DFT results

YAlGeO5 in Pbam, orthorhombic by r2SCAN → bulk modulus K 198 GPa
Ti2MoGa in P4/mmm, tetragonal by PBEsol → bulk modulus K 154 GPa
Gd2GeO5 in P21/c, monoclinic by r2SCAN → bulk modulus K 114 GPa
BaV2O6·H2O in P212121, orthorhombic by vdW-DF3-opt2 → bulk modulus K 35 GPa
LaVN2 in C2 by r2SCAN → bulk modulus K 136 GPa
C4H10N3O5P in P-1, triclinic by r²SCAN+rVV10 → bulk modulus K 19 GPa
ordered scheelite-type Bi3FeMo2O12 by r²SCAN+U → bulk modulus K 82 GPa
C12H14N2S6 in P-1 by r²SCAN+rVV10 → bulk modulus K 12 GPa
Zr6NiRu5 in Immm, orthorhombic by r2SCAN → bulk modulus K 180 GPa
C5H7ClN2NiO4 in Pna21, orthorhombic by r²SCAN+rVV10 → bulk modulus K 27 GPa
V2WMo3 in Cmmm, orthorhombic by r2SCAN → bulk modulus K 257 GPa
CdAlSiN3 in P21, monoclinic by PET-MAD-S 1.6 (machine-learned potential) → bulk modulus K 192 GPa
BaMg9Ga3 in C2/m, monoclinic by r2SCAN → bulk modulus K 41 GPa
Y6CrO12 in R-3, rhombohedral by r2SCAN → bulk modulus K 155 GPa
Ag20Au15Sn in Pmm2, orthorhombic by r2SCAN → bulk modulus K 121 GPa
Cr(PO4)F in P-1, triclinic by r²SCAN+U → bulk modulus K 58 GPa
hexagonal GaP by r2SCAN → bulk modulus K 87 GPa [experiment: GaP (cubic, F-43m): bulk modulus 89 GPa]
Li2PdAl in F-43m, cubic by r2SCAN → bulk modulus K 73 GPa
Ga5AlSb6 in R3, rhombohedral by MACE-MPA-0 (machine-learned potential) → bulk modulus K 50 GPa
LaGaSiN in P4/nmm, tetragonal by PBEsol → bulk modulus K 94 GPa
La3NbO7 in Pnma by HSE06 → bulk modulus K 115 GPa
ZrFeRhGa in F-43m, cubic by HSE06 → bulk modulus K 194 GPa
Nb2Co2Pd in P4/mbm, tetragonal by r2SCAN → bulk modulus K 198 GPa
Ra3Lu4O9 in R-3m, rhombohedral by r2SCAN → bulk modulus K 116 GPa
Sr3Pd2 in R-3, rhombohedral by r²SCAN+rVV10 → bulk modulus K 32 GPa
YScSn in P4/nmm, tetragonal by SevenNet-0 (machine-learned potential) → bulk modulus K 68 GPa
BiHfSe in P3m1 by r²SCAN+rVV10 → bulk modulus K 33 GPa
ScTc4Ge2 in Pnnm by PBEsol → bulk modulus K 219 GPa
MgZrTe2 in P63/mmc, hexagonal by PBEsol → bulk modulus K 70 GPa
Pb7SnTe8 in Fm-3m, cubic by r²SCAN+rVV10 → bulk modulus K 45 GPa
cubic FeGe by r2SCAN → bulk modulus K 106 GPa [experiment: bulk modulus 130 GPa (cubic B20, 295 K, high-pressure synchrotron powder diffraction)]
Ta2Co5NiAl4 in I4/mmm by PET-OMat-S (machine-learned potential) → bulk modulus K 183 GPa